r²SCAN+U+rVV10 gives Mn(BF4)F (Cmc21) a total magnetic moment per atom of 0.00 μB per atom.
PET-MAD, in a cluster expansion on structures that the potential relaxed and DFT didn't gives Hf₂CN (R3̄m, #166) (pair: C N) an order–disorder transition temperature from an MLIP-based cluster expansion of 246 K, a temperature at which the structure becomes fully disordered in a cluster expansion trained on machine-learning potential energies of 250 K, an anti-site defect concentration at T = 1000 K (MLIP-trained CE) of 49.9 % and a cluster-expansion ordering energy based on a machine-learned interatomic potential of 12 meV atom⁻¹.
CHGNet 0.3.0 (machine-learned potential) predicts that Cu3Au-type Cu₃Pd has a lowest zone-center optical phonon frequency (negative if imaginary) of 105.1 cm⁻¹.
r²SCAN gives TaInTl₂Te₄ (I4̄2m, #121) an electronic dielectric constant of 9.96.
GGA-PBEsol gives ordered Mg₀.₅Zn₀.₅O (Pmc2₁, #26) a conduction-band effective mass of 0.27 m0.
r²SCAN predicts that ScCoB4 (Cmmm) has a crystallographic density D_x of 4.76 g/cm³, a cohesive energy of 6.24 eV atom⁻¹ and a density of states at the Fermi energy of 0.26 per eV per atom.
GGA-PBE predicts that TlAg3Te2 (C2/m) has a formation enthalpy of -0.15 eV atom⁻¹.
r²SCAN+U predicts that Mn₃Li₂F₁₂ (Cmm2, #35) has a crystallographic density D_x of 3.47 g/cm³ and an energy above the convex hull of competing phases of 47 meV atom⁻¹.
optB86b-vdW gives ordered Ta₀.₅Nb₀.₅S₂ (Pm, #6) a crystallographic density D_x of 5.75 g/cm³, an energy above the convex hull of competing phases of 2 meV atom⁻¹ and a density of states at the Fermi energy of 0.73 per eV per atom.
r²SCAN gives Al₂GaNP₂ (P3m1, #156) (-2.25% (0001) biaxial strain, out-of-plane dimension fixed) an avg. NN distance r_NN of 2.127 Å, a shortest center-to-vertex distance in the P coordination polyhedron of 2.248 Å and a longest P–X distance (X = first-shell neighbor) of 2.331 Å.
GGA-PBEsol predicts that SnAuLi₂ (F4̄3m, #216) (remark: without LO-TO splitting) has an ω_max(Γ) of 345 cm⁻¹.
LAK gives Sn3S2Se4 (P3m1) (+1.5% uniaxial strain along [1-100]) a theoretical smallest direct gap of 1.550 eV.
GGA-PBEsol predicts that As substituting for Ge in GeSi6C (Pm) (1 in 4) has an energy of substitution of 0.39 eV.
optB88-vdW predicts that fluorite-type SrF₂ has a hole effective mass (harmonic mean over directions) of 2.235 m0.
PET-OMAD-S (machine-learned potential) gives Zn₅La (P6/mmm, #191) a formation enthalpy of -0.28 eV atom⁻¹. In experiments on it, the formation enthalpy is -0.3254 eV/atom (powder, 298 K, solution calorimetry in liquid tin).
GGA-PBEsol predicts that BeCu₂F₆ (Pnma, #62) has an electronic dielectric constant of 4.00, a lowest optical phonon frequency at Γ of 57 cm⁻¹, a highest optical phonon frequency for q → 0 including the nonanalytic term of 900 cm⁻¹, a summed width of the hyperbolic frequency windows of 289 cm⁻¹ and a frequency of the softest polar mode of 142 cm⁻¹.